crystal	space group	system	theory	remark	calculated electronic band gap [eV]	lab value
hexagonal molybdenum dinitride	P6_3/mmc	+2.4% uniaxial strain parallel to [1-100]	RS-DDH	-	1.3	-
triclinic C4H12FeN10S4	P-1	-	DFT-HSE06	-	3.9	-
orthorhombic Al4NiPt4Ru	Amm2	-	DFT-r2SCAN	-	0.0	-
Sr2SiS4	Pnma	-	DFT-HSE06	-	4.2	Sr2SiS4 (P21/m): optical gap 4.35 eV (roughly, the onset of absorption, at an unstated temperature, by diffuse reflectance, on a powder)
orthorhombic ZnSnN2	Pna21	-	DFT-HSE06	-	1.4	-
monoclinic MoS4Ta	Pc	-	PBEsol+DMFT	-	0.0	-
orthorhombic B12C2Mg	-	-	DFT-HSE06	-	2.9	-
LaYCu2Si2	P-3m1	(11-20) surface, 8.3 Å film	DFT-HSE06	-	0.0	-
monoclinic Fe2LiN3Sr2	C2/c	-	DFT-r2SCAN	-	0.7	-
monoclinic zinc pyroarsenate	C2/c	-	DFT-HSE06	-	4.2	-
trigonal HfMnN2	P3m1	at the lattice parameters of ZnHfN2	DFT-HSE06	doubtful	0.9	-
CsRbFe2Br8	P-1	-	DFT-HSE06	-	3.1	-